rhombohedral ZnSrOTe [R3m]
functional: LDA
volume: 21.9 A^3/atom

tetragonal BiPb$_{2}$TlO$_{4}$ [P4mm]
functional: HSE06
volume: 21.9 A^3/atom

W3MoS8 [Cm], sheet, 2 layers
functional: LDA
theoretical minimum direct energy gap: 1.541 eV
lab value: Mo0.25W0.75S2 (alloy, P63/mmc): optical gap = 1.9 eV (1 layer, reflectance contrast at room temperature)

trigonal GaBP$_{2}$ [P3m1], under biaxial strain of +3% in the (0001) plane
functional: PBE
theoretical minimum direct energy gap: 0.742 eV

monoclinic Cr$_{5}$TlTe$_{8}$ [C2/m]
functional: PBE
E$_{form}$: -0.21 eV per atom

monoclinic Nb$_{2}$ZrHfO$_{8}$ [P2]
functional: TPSS
remark: doubtful: it includes the strain energy of another functional's geometry
E$_{form}$: -2.88 eV per atom

monoclinic BiSmBa$_{2}$O$_{6}$ [C2/m]
functional: PBE
crystal density: 7.22 g/cm3
formation energy with respect to competing phases: -69 meV per atom

tetragonal uranium oxytelluride [P4/nmm]
functional: HSE06
energetic preference for ferromagnetism over the lowest-lying alternative ordering: 4 meV per magnetic atom

ZrPt4 [P4/m]
functional: PBE
bulk modulus: 224 GPa

orthorhombic InNa$_{5}$S$_{4}$ [I222]
functional: r²SCAN
formation energy with respect to competing phases: 44 meV per atom

RbOs2P2 [I4/mmm]
functional: r²SCAN
r2SCAN electron-phonon resistivity at 300 K in the lowest-resistivity direction: 13.87 μΩ cm
resistivity anisotropy ρ$_{max}$/ρ$_{min}$ (r2SCAN): 6.61
Ziman resistivity ρ$_{e}$-ph at T = 77 K (r²SCAN): 2.59 μΩ cm
phonon-limited temperature coefficient of resistivity α (r2SCAN, 300 K): 0.391 % per K
Drude relaxation time at 300 K: 18.2 fs
r2SCAN plasma frequency: 3.73 eV

CsMnFeSe3 [C2221]
functional: r²SCAN
crystal density: 4.44 g/cm3
formation energy with respect to competing phases: 11 meV per atom
cohesive energy: 3.66 eV per atom

ReRuP [Pnma]
functional: r²SCAN
bulk modulus: 294 GPa

Rb3FeO4 [I-42m]
functional: PBE
E$_{form}$: -1.38 eV per atom

trigonal Co$_{3}$Sr$_{3}$O$_{8}$ [P$\bar{3}$]
functional: r²SCAN+U
crystal density: 4.98 g/cm3

La2BiI2 [R-3m]
functional: rev-vdW-DF2
E$_{form}$: -1.32 eV per atom

GeSSe, two-dimensional crystal, parallel-stacked bilayer, Se on top of Se
functional: PBE+D3(BJ)
interlayer binding energy of the bilayer: 0.351 J m⁻²

orthorhombic PtIrRh [Pnma]
functional: r²SCAN
volume: 14.4 A^3/atom

tetragonal Zn$_{4}$P$_{2}$Se [I$\bar{4}$m2]
functional: HSE06
theoretical min. direct gap: 1.21 eV

Pt2MnAl [Fm-3m]
functional: r²SCAN
crystal density: 13.37 g/cm3
formation energy with respect to competing phases: 75 meV per atom
cohesive energy: 5.41 eV per atom
density of states at the Fermi energy: 0.33 per eV per atom

cubic WIn$_{3}$ [Fm$\bar{3}$m]
functional: rSCAN
remark: doubtful: it includes the strain energy of another functional's geometry
enthalpy of mixing ΔH$_{mix}$ with respect to pure Im$\bar{3}$m tungsten and Im$\bar{3}$m indium: 902.0 meV per atom

Ga2GeO5 [C2/m]
functional: HSE06
theoretical min. direct gap: 3.82 eV

monoclinic CuCa$_{2}$LiSb$_{4}$ [Pm]
functional: r²SCAN+rVV10
volume: 24.3 A^3/atom

monoclinic Mn$_{5}$GeSb$_{2}$ [P2$_{1}$/m]
functional: r²SCAN
crystal density: 6.55 g/cm3
cohesive energy: 3.20 eV per atom
density of states at the Fermi energy: 0.46 per eV per atom

antifluorite lithium selenide [Fm$\bar{3}$m], under biaxial strain of +2% in the (111) plane
functional: PBEsol
lattice parameter a: 6.009 Å
crystal density: 2.844 g/cm3
average nearest-neighbor distance ⟨d$_{NN}$⟩: 2.567 Å
shortest bond length from Li to its first coordination sphere: 2.567 Å
longest Li bond length in the first coordination shell: 2.614 Å
strain along the (111) plane normal: -0.882 %
lab value: unstrained Li2Se (Fm-3m): density = 2.91 g/cm³; unstrained Li2Se (antifluorite, Fm-3m): a = 6.002 Å

monoclinic Ta$_{2}$NaSe$_{6}$ [C2/m]
functional: r²SCAN
E$_{form}$: -0.81 eV per atom

trigonal ordered SnS$_{1.5}$Se$_{0.5}$ [P3m1], Ga atom occupying a Sn lattice site (next to 6 S), +1% (0001) epitaxial strain, dopant fraction 1/8
functional: PBE+D3(BJ)
substitutional energy: 0.75 eV

cubic NaSr [Pm$\bar{3}$m]
functional: PBEsol
density of states within about 0.2 eV of the Fermi energy: 0.777 states/eV per atom
Fermi velocity averaged over the Fermi surface: 6.045 10⁵ m/s
direction-averaged Drude plasma frequency: 4.420 eV
mean ρ$_{0}$ × λ over crystal directions: 16.74 10⁻¹⁶ Ω m²

NaBiSe2 [Fdd2]
functional: r²SCAN+rVV10
crystal density: 6.11 g/cm3
formation energy with respect to competing phases: 28 meV per atom
cohesive energy: 3.10 eV per atom
lab value: NaBiSe2 (NaCl type, disordered cations, Fm-3m): density = 6.4 g/cm³ (powder, pycnometer)

tetragonal FeNdSi [P4/nmm]
functional: r²SCAN
remark: 4f levels left out
theoretical band gap E$_{g}$: 0.00 eV

rhombohedral VTaHfC$_{2}$ [R3m]
functional: SevenNet-0 (machine-learned potential)
bulk modulus: 238 GPa

cubic ReRb$_{2}$F$_{6}$ [Fm$\bar{3}$m]
functional: r²SCAN+rVV10
highest magnetic moment on any atom: 1.46 Bohr magnetons
saturation magnetisation μ_0M_s: 0.00 T
energetic preference for ferromagnetism over the lowest-lying alternative ordering: -1 meV per magnetic atom